Simulation summary

Calculations on SrNiRhAl5 in Imm2 with r²SCAN yield a reflectance (450 nm) of 48 %, a reflectance (550 nm) of 51 %, a reflectance (633 nm) of 57 % and a reflectance (650 nm) of 59 %. Calculations on Cs3CaMg2Br9 in P-3m1 with r2SCAN+rVV10 yield an electron mass (in the ab plane) of 0.33 m_e and an electron mass (along c) of 0.39 m_e. Calculations on Ti2Ni2IrPdAl2 in P-4m2 with r²SCAN yield a states at the Fermi level per eV per atom of its element (Ti 3d) of 0.93, a states at the Fermi level per eV per atom of its element (Ni 3d) of 0.90, a states at the Fermi level per eV per atom of its element (Ir 5d) of 0.48, a states at the Fermi level per eV per atom of its element (Pd 4d) of 0.31 and a states at the Fermi level per eV per atom of its element (Al 3p) of 0.29. With PBEsol, we obtain for MgAc2O4 in I4/mmm an elastic constant C33 of 252.6 GPa, an elastic constant C44 of 77.33 GPa, a Poisson's ratio (Hill average) of 0.264, a longitudinal speed of sound in a polycrystal of 5.276 km/s, a transverse speed of sound in a polycrystal of 2.989 km/s and an elastic Debye temperature of 406.9 K. Calculations on FeNiIr2 in I-4m2 with r²SCAN yield a volume of 12.9 Å³/atom. With r2SCAN+U shifted to the HSE06 gap, we obtain for Na3Tl3CoF8 in R-3m a refractive index at long wavelengths of 1.81, an electronic permittivity of 3.26, a refractive index at 589 nm of 1.89, a birefringence at long wavelengths of 0.135, a birefringence at 589 nm of 0.201 and an onset of direct absorption at 1 per μm of 3.24 eV. With r²SCAN, we obtain for Nb4ZnInC2 in P-6m2 a formation energy of -0.48 eV/atom. Calculations on MgHg2Zn5S8 in P3m1 with rVV10 yield a calculated smallest direct gap of 0.558 eV. Calculations on Mg2In3Bi2 in C2/m with r2SCAN+rVV10 yield a wavelength (dip in reflectance) of 630 nm and a reflectance (dip in reflectance) of 68 %. With HSE06 + SOC, we obtain for the GeSn (Sn fraction 0.125)/GeSn (Sn fraction 0.09375) interface, coherently strained to (001)-oriented Si0.25Ge0.75 an electron barrier from the first layer into the second of 0.0309 eV, a hole barrier from the first layer into the second of 0.0580 eV and a calculated second layer's gap of 0.428 eV. With r²SCAN, we obtain for Ca2Au in Pnma an elastic constant (C11) of 54.0 GPa, an elastic constant (C12) of 31.2 GPa, an elastic constant (C13) of 26.6 GPa, an elastic constant (C22) of 48.4 GPa, an elastic constant (C23) of 35.2 GPa and an elastic constant (C33) of 65.7 GPa. Calculations on a dilute Cu solute in Ba2In in Pnma with r²SCAN (remark: it replaces In) yield a heat of solution at saturation of 0.41 eV and a change of volume of -6.7 Å³ per solute atom. With r2SCAN+rVV10, we obtain for Ba2MgCl6 in P2_1/c a volume of 27.4 Å³/atom. With r²SCAN, we obtain for TaFe2 in Fd-3m a bulk modulus of 200 GPa. Calculations on BaLaMg6 in Amm2 with r²SCAN yield a plasma frequency of 2.54 eV, a rms Fermi velocity of 2.62 ×10⁵ m/s, a resistivity times mean free path of 22.3 ×10⁻¹⁶ Ω m², a lowest plasma frequency of 2.16 eV, a highest plasma frequency of 2.81 eV and a resistivity times mean free path along best axis of 19.4 ×10⁻¹⁶ Ω m². With PBEsol, we obtain for A-type Gd2O3 (shear strain of +1.8% between the [11-20] and [1-100] directions) a largest spin moment on one atom of 6.778 μB, an energy relative to the unstrained cell of 0.713 meV/atom and a shear stress of 0.906 GPa. With r²SCAN, we obtain for Ta2O5 in C2/m (remark: doubtful: it relaxed to a cell whose proportions differ from the given one's by over 8%) a volume of 17.5 Å³/atom. When Ta2O5 (Pmmm) is measured, the volume is 12.73 Å³/atom (diffraction). With r²SCAN, we obtain for AgZn2In in Cm a width of hyperbolic range of 0.00 eV and a mean interband ε2 from 800 to 2500 nm of 39. With HSE06, we obtain for Ca2ZnNSb in P2_1/m (under biaxial strain of +0.5% in the (100) plane) a longest distance from Sb to its first shell of neighbours of 2.577 Å and a strain normal to the (100) plane of -0.341 %. Calculations on Hf2ZrTaSi2 in Fmm2 with r2SCAN+SOC yield a density of states within about 0.4 eV of the Fermi level of 0.413 states/eV per atom. Calculations on Gd2OS2 in P2_1/c with r²SCAN yield an electrons per atom (filled shells, Gd 5d) of 1.6, a band centre from the valence band top (filled shells, Gd 5d) of -3.13 eV, an electrons per atom (filled shells, Gd 4f) of 7.1, a band centre from the valence band top (filled shells, Gd 4f) of -3.80 eV, an electrons per atom (filled shells, O 2p) of 4.8 and a band centre from the valence band top (filled shells, O 2p) of -3.01 eV. Calculations on a neutral aluminum-on-tantalum antisite defect (AlTa) in HfTaAl4 in F-43m (24-atom supercell, referenced to the pure elements) with PET-OMat-S (machine-learned potential) yield a formation energy of 1.50 eV. Calculations on Al on Hf's site next to N on O's site in monoclinic HfO2 in P21/c with HSE06 yield a transition level above valence band (+3/+2) of 1.52 eV, a transition level below conduction band (+3/+2) of 4.17 eV, a transition level above valence band (+2/-2) of 2.41 eV and a transition level below conduction band (+2/-2) of 3.28 eV. With r²SCAN, we obtain for TiTaB3 in Cmcm a field gradient Vzz (Ti) of 1.87 ×10²¹ V/m², a field gradient's asymmetry (Ti) of 0.56, a quadrupole coupling size (Ti) of 11.1 MHz, a highest NQR line (Ti) of 2.31 MHz, a field gradient Vzz (Ta) of -9.07 ×10²¹ V/m² and a field gradient's asymmetry (Ta) of 0.45.